crystal  space group  case  functional  electronic heat capacity coefficient γ [mJ/(mol K²)]  observed
Ti2CrIr  Fm-3m  -  PBEsol+DMFT  10.816  -
orthorhombic Nb1 O8 Ti1 W2  Imm2  (010) facet, 3.4 Å film  PBEsol+DMFT  24.78  -
tetragonal Co1 Hf6 Ir1  I4/mmm  -  PBEsol+DMFT  32.656  -
tetragonal Cu2 Ti3 Zn1  P4/mmm  on the lattice of Sc3Cu2Zn  PBEsol+DMFT  67.56  -
cubic In1 Ni4 Y1  F-43m  -  PBEsol+DMFT  13.488  -
tetragonal As2 Ba1 Pd1 Zn1  I-4m2  -  PBEsol+DMFT  6.015  -
Sr2Ru4Si2AsP  Amm2  -1% uniaxial strain along [010]  PBEsol+DMFT  11.19  -
L12 NbRh3  -  -  PBEsol+DMFT  5.824  -
monoclinic La1 Mo1 O4  C2/c  -  PBEsol+DMFT  30.816  -
CoPdO2 delafossite  -  -  PBEsol+DMFT  1.396  Sommerfeld coefficient = 1.28 mJ/(mol K²)
tetragonal Ni5 Sb1 Te2  I4/mmm  at 4 GPa  PBEsol+DMFT  17.096  -
tetragonal Ba2 Cu1 N1 Ti1  P4/mmm  -  PBEsol+DMFT  22.505  -
MoRh3Zn2  P4/mmm  -  PBEsol+DMFT  10.110  -
ZrScRu2Co4C2  I4/mmm  -  PBEsol+DMFT  29.84  -
orthorhombic Cu1 Mo1  Pmmn  -  PBEsol+DMFT  2.966  -
Fe3Sn2  R-3m  +3% biaxial strain in the (0001) plane  PBEsol+DMFT  129.10  -
tetragonal Te2 V3  I4/mmm  2D sheet, 1 layer  PBEsol+DMFT  11.155  -
CrP4  C2/c  -  PBEsol+DMFT  2.765  -
cubic Co1 Ga1 Ru1 Ta1  F-43m  +2% biaxial strain in the (111) plane  PBEsol+DMFT  18.900  -
tetragonal Al2 Ru3 Ta1  P4/mmm  (110) facet, 6.5 Å film  PBEsol+DMFT  18.102  -
tetragonal Ge2 Si2 V1 W1  P4mm  -  PBEsol+DMFT  4.992  -
VIr3Ga2  P4/mmm  at 5 GPa  PBEsol+DMFT  7.986  -
cubic Nb1 Sb1  P2_13  -  PBEsol+DMFT  4.636  -
monoclinic Se4 Te2 V3  Cm  -1% uniaxial strain along [010]  PBEsol+DMFT  22.113  -
hexagonal C1 O1 V2  P6_3/mmc  -  PBEsol+DMFT  6.088  -
rhombohedral C5 Mo1 Si4  R3m  -  PBEsol+DMFT  3.11  -
Pt2Ni2CuRu3  Fmmm  +2% biaxial strain in the (001) plane, other dimensions held  PBEsol+DMFT  48.496  -
tetragonal ordered Y2NiAl0.75Ga0.25  I4/mmm  -  PBEsol+DMFT  6.620  -
orthorhombic Co3 In1 Mg2  Cmmm  -  PBEsol+DMFT  23.802  -
Ru2Ni3Ag  P4/mmm  on the lattice of Fe2Ni3Ag  PBEsol+DMFT  21.198  -
tetragonal Hf2 Ru1  I4/mmm  on the lattice of Nb2Ru  PBEsol+DMFT  5.793  -
hexagonal Mo3 N4 V1  P-6m2  +3.6% shear strain between [0001] and [1-100]  PBEsol+DMFT  8.400  -